Benchmark for OsSb2 (Pnnm)

Density
- calculated, DFT (PBEsol): 11.28 g/cm³
- calculated, rev-vdW-DF2: 11 g/cm³
- calculated, r2SCAN meta-GGA: 11.08 g/cm³
- calculated, DFT (PBE): 10.88 g/cm³
- calculated, r2SCAN+rVV10: 11.19 g/cm³
- expt.: 11.31 g/cm³ (loellingite)
- expt.: 11.291 g/cm³ (loellingite)

Formation energy
- calculated, HSE06+D3: -0.224 eV/atom
- calculated, DFT (PBEsol): -0.018 eV/atom
- calculated, r2SCAN+D4: -0.077 eV/atom
- calculated, DFT (PBE): 0.009 eV/atom
- calculated, SevenNet-l3i5 (machine-learned potential): -0.018 eV/atom
- calculated, PBE0: -0.195 eV/atom
- calculated, r2SCAN+rVV10, corrected for spin-orbit coupling: -0.05 eV/atom
- calculated, DFT-LDA: -0.024 eV/atom
- calculated, SCAN: -0.037 eV/atom
- calculated, SevenNet-0 (machine-learned potential): -0.034 eV/atom
- calculated, BEEF-vdW: 0.058 eV/atom
- calculated, r2SCAN meta-GGA: -0.061 eV/atom
- calculated, HSE06 hybrid DFT: -0.164 eV/atom
- calculated, RPBE: 0.026 eV/atom
- expt.: -22.2 kJ/mol, or -0.0767 eV/atom (formation enthalpy, powder, high-temperature direct synthesis calorimetry)

Volume
- calculated, rVV10: 22.86 Å³/atom
- calculated, r2SCAN meta-GGA: 21.67 Å³/atom
- calculated, PET-OMat-S (machine-learned potential): 22.12 Å³/atom
- calculated, HSE06 hybrid DFT: 21.25 Å³/atom
- calculated, vdW-DF2: 24.45 Å³/atom
- calculated, HSE06+D3: 20.42 Å³/atom
- calculated, DFT (PBE): 22.06 Å³/atom
- calculated, DFT-LDA: 20.7 Å³/atom
- calculated, PBE0: 21.25 Å³/atom
- calculated, DFT (PBEsol): 21.28 Å³/atom
- calculated, OFR2: 21.35 Å³/atom
- calculated, LAK: 22.51 Å³/atom
- calculated, PET-OMAD-S (machine-learned potential): 21.23 Å³/atom
- calculated, BEEF-vdW: 22.38 Å³/atom
- expt.: 21.26 Å³/atom (diffraction)
- expt.: 21.24 Å³/atom (298 K, diffraction)
- expt.: 20.95 Å³/atom (diffraction)